First-principles data

Q: What does vdW-DF-cx give for Ca<sub>3</sub>Ti<sub>2</sub>O<sub>7</sub> [I4/mmm, tetragonal] (remark: doubtful: it includes the strain energy of another functional's geometry)?
A: The energy of formation is -3.4 eV/atom.
Experimentally, Ca3Ti2O7 (Cmc21) has a formation enthalpy of -3950.5 kJ/mol (298 K).

Task: estimate the r2SCAN meta-GGA result for VMnB [P-62m, hexagonal].
Answer: energy of formation -0.5 eV/atom

Q: What does revPBE give for Cs<sub>2</sub>Sb [Pnma, orthorhombic] (remark: it relaxed far from the starting structure)?
A: The energy of formation is -0.4 eV/atom.

Q: What does DFT-LDA give for SrMgAg<sub>5</sub> [I-4m2, tetragonal] (remark: doubtful: it includes the strain energy of another functional's geometry)?
A: The energy of formation is -0.2 eV/atom.

Q: What does r2SCAN meta-GGA give for ordered Mg<sub>0.2</sub>Zn<sub>0.8</sub>Pt<sub>3</sub> [P4/mmm, tetragonal]?
A: The energy of formation is -0.4 eV/atom.

Q: What does r2SCAN meta-GGA give for CaIr<sub>6</sub>In<sub>6</sub> [Immm, orthorhombic]?
A: The energy of formation is -0.3 eV/atom.

Task: estimate the r2SCAN meta-GGA result for dolomite-type BaSn(BO<sub>3</sub>)<sub>2</sub>.
Answer: energy of formation -2.6 eV/atom

Q: What does r2SCAN+U+rVV10 give for MnHBr4 [P-1]?
A: The energy of formation is -0.7 eV/atom.

Q: What does r2SCAN+U give for GaV<sub>2</sub>O<sub>6</sub> [Cm, monoclinic]?
A: The energy of formation is -2.2 eV/atom.

Q: What does r2SCAN+rVV10 give for Ba8IrAu2 [C2/m]?
A: The energy of formation is -0.3 eV/atom.

Q: What does r2SCAN meta-GGA give for Y<sub>2</sub>IrCu<sub>3</sub>Ga<sub>4</sub> [P-4m2, tetragonal]?
A: The energy of formation is -0.6 eV/atom.

Task: estimate the r2SCAN+U result for gadolinium orthoferrite perovskite.
Answer: energy of formation -2.8 eV/atom
In experiments on GdFeO3 (Pnma), the formation enthalpy is -1360 kJ/mol, or -2.82 eV/atom (298.15 K, solid-state electrochemical cells and DSC).

Task: estimate the r2SCAN meta-GGA result for MnPd<sub>14</sub>Cu [P4/mmm, tetragonal].
Answer: energy of formation -0.1 eV/atom

Task: estimate the r2SCAN meta-GGA result for Li2MgPt2Si2 [R-3m].
Answer: energy of formation -0.7 eV/atom

Q: What does r2SCAN meta-GGA give for Li4CrNbTe2O12 [P1]?
A: The energy of formation is -2.0 eV/atom.

Q: What does HSE06 hybrid DFT give for ordered Hf<sub>0.5</sub>Ti<sub>0.5</sub>NbGe [I4mm, tetragonal]?
A: The energy of formation is -0.7 eV/atom.

Task: estimate the r2SCAN+rVV10 result for LiCuF<sub>6</sub> [R-3, rhombohedral].
Answer: energy of formation -1.6 eV/atom

Q: What does r2SCAN+rVV10 give for C<sub>18</sub>H<sub>4</sub>Cl<sub>4</sub>N<sub>4</sub>S<sub>4</sub> [P-1, triclinic]?
A: The energy of formation is 0.1 eV/atom.

Task: estimate the r2SCAN meta-GGA result for Zr<sub>2</sub>Rh<sub>2</sub>In [P4/mbm, tetragonal].
Answer: energy of formation -0.8 eV/atom

Q: What does DFT-LDA give for Sn<sub>5</sub>Se<sub>7</sub> [C2/m, monoclinic] (remark: doubtful: it includes the strain energy of another functional's geometry)?
A: The energy of formation is -0.4 eV/atom.

Q: What does r2SCAN meta-GGA give for NbFeCoIn [F-43m, cubic]?
A: The energy of formation is 0.0 eV/atom.

Task: estimate the HSE06 hybrid DFT result for Li<sub>3</sub>PS<sub>4</sub> [P-43m, cubic].
Answer: energy of formation -1.0 eV/atom

Q: What does r2SCAN meta-GGA give for Au2SnGe [R-3m]?
A: The energy of formation is 0.0 eV/atom.

Q: What does AM05 give for MgAgAs [P4/nmm, tetragonal] (remark: doubtful: it includes the strain energy of another functional's geometry)?
A: The energy of formation is -0.3 eV/atom.

Q: What does r2SCANh give for GaTi2SbO8 [P21/c]?
A: The energy of formation is -2.6 eV/atom.

Task: estimate the r2SCAN meta-GGA result for Ti<sub>5</sub>Al<sub>2</sub> [C2/m, monoclinic].
Answer: energy of formation -0.3 eV/atom

Q: What does r2SCAN meta-GGA give for Li<sub>4</sub>BaCu<sub>3</sub>F<sub>12</sub> [Im-3, cubic]?
A: The energy of formation is -2.7 eV/atom.

Q: What does r2SCAN meta-GGA give for Ba<sub>2</sub>W<sub>2</sub>N<sub>5</sub> [C2/m, monoclinic]?
A: The energy of formation is -0.9 eV/atom.

Q: What does r2SCAN+rVV10 give for RbCuWTe<sub>4</sub> [I-4, tetragonal]?
A: The energy of formation is -0.3 eV/atom.

Q: What does HSE06 hybrid DFT give for TiCu<sub>2</sub>Ga [F-43m, cubic]?
A: The energy of formation is -0.2 eV/atom.

Q: What does r2SCAN meta-GGA give for Mg2PdAg [Fm-3m]?
A: The energy of formation is -0.5 eV/atom.

Q: What does r2SCAN meta-GGA give for YPdPtAu [Pmmm, orthorhombic]?
A: The energy of formation is -0.9 eV/atom.